{"compound": "tetragonal ordered ZnSe0.5Te0.5", "space_group": "P-4m2", "method": "GGA-PBEsol", "modulus of rigidity (Hill average) [GPa]": 25.92, "Young's modulus (Voigt–Reuss–Hill average) [GPa]": 67.60, "C11 [GPa]": 99.19, "C12 [GPa]": 27.71, "C13 [GPa]": 46.33}
{"compound": "fcc palladium", "method": "EAM (force field)", "modulus of rigidity (Hill average) [GPa]": 49.38, "Young's modulus (Voigt–Reuss–Hill average) [GPa]": 136.6, "C11 [GPa]": 232.8, "C12 [GPa]": 175.7, "C44 [GPa]": 71.29, "Poisson's ratio from the Hill-averaged bulk and shear moduli": 0.383, "lab value": "shear modulus = 44.1 GPa (polycrystal, 293 K), Young's modulus = 123 GPa (fcc), C11 = 227.1 GPa (fcc, 298 K), C12 = 176.1 GPa (fcc, 0 K), C44 = 71.6 GPa (fcc), Poisson's ratio = 0.39 (fcc, 298 K, annealed)"}
{"compound": "tetragonal Th2Pd", "space_group": "I4/mcm", "method": "MACE-MPA-0 (machine-learned potential)", "modulus of rigidity (Hill average) [GPa]": 25.83, "Young's modulus (Voigt–Reuss–Hill average) [GPa]": 70.05, "C11 [GPa]": 114.3, "C12 [GPa]": 76.80, "C13 [GPa]": 59.49, "C33 [GPa]": 111.8}
{"compound": "tetragonal ordered Zn0.5Cd0.5Te", "space_group": "P-4m2", "method": "LDA", "modulus of rigidity (Hill average) [GPa]": 19.50, "Young's modulus (Voigt–Reuss–Hill average) [GPa]": 51.82, "ω_max(Γ) of the simulation cell [1/cm]": 178.3, "E_mix (ref. CdTe and ZnTe, both F-43m) [meV/atom]": 10.93, "Poisson's ratio from the Hill-averaged bulk and shear moduli": 0.328, "polycrystalline longitudinal elastic wave velocity vl [km/s]": 3.571}
{"compound": "fluorite calcium difluoride", "method": "GGA-PBEsol", "modulus of rigidity (Hill average) [GPa]": 42.08, "Young's modulus (Voigt–Reuss–Hill average) [GPa]": 108.8, "C11 [GPa]": 166.0, "C12 [GPa]": 48.21, "C44 [GPa]": 33.51, "lab value": "shear modulus = 42.7 GPa, Young's modulus = 111 GPa (polycrystal), C11 = 161.2 GPa (300 K, ultrasonic pulse-echo), C12 = 44 GPa (single crystal, 298 K, adiabatic), C44 = 33.7 GPa (cubic, single crystal)"}
{"compound": "cubic AlAg3", "space_group": "Pm-3m", "method": "PET-OMAD-S (machine-learned potential)", "modulus of rigidity (Hill average) [GPa]": 28.84, "Young's modulus (Voigt–Reuss–Hill average) [GPa]": 79.33, "ω_max(Γ) of the simulation cell [1/cm]": 207.4, "mixing enthalpy (reference states: Al and Ag, both in space group Fm-3m) [meV/atom]": -79.86, "Poisson's ratio from the Hill-averaged bulk and shear moduli": 0.376, "polycrystalline longitudinal elastic wave velocity vl [km/s]": 4.015}
{"compound": "tetragonal InBN2", "space_group": "P-4m2", "system": "under biaxial strain of +0.5% in the (110) plane", "method": "GGA-PBEsol", "modulus of rigidity (Hill average) [GPa]": 114.2, "Young's modulus (Voigt–Reuss–Hill average) [GPa]": 291.1, "strain energy Es [meV/atom]": 0.478, "mean in-plane stress (negative in compression) [GPa]": 1.783, "Poisson's ratio from the Hill-averaged bulk and shear moduli": 0.275}
{"compound": "orthorhombic Cd2MgS3", "space_group": "Imm2", "method": "GGA-PBEsol", "modulus of rigidity (Hill average) [GPa]": 17.68, "Young's modulus (Voigt–Reuss–Hill average) [GPa]": 48.32, "Poisson's ratio from the Hill-averaged bulk and shear moduli": 0.367, "polycrystalline longitudinal elastic wave velocity vl [km/s]": 4.591, "vt (polycrystal) [km/s]": 2.107}
{"compound": "tetragonal HfVB2", "space_group": "P4/mmm", "method": "SevenNet-0 (machine-learned potential)", "modulus of rigidity (Hill average) [GPa]": 96.10, "Young's modulus (Voigt–Reuss–Hill average) [GPa]": 249.7, "C11 [GPa]": 341.7, "C12 [GPa]": 216.6, "C13 [GPa]": 59.60, "C33 [GPa]": 509.9}
{"compound": "zinc-blende Si0.5Ge0.5", "method": "GGA-PBEsol", "modulus of rigidity (Hill average) [GPa]": 57.35, "Young's modulus (Voigt–Reuss–Hill average) [GPa]": 139.3, "C11 [GPa]": 138.4, "C12 [GPa]": 52.75, "C44 [GPa]": 69.75}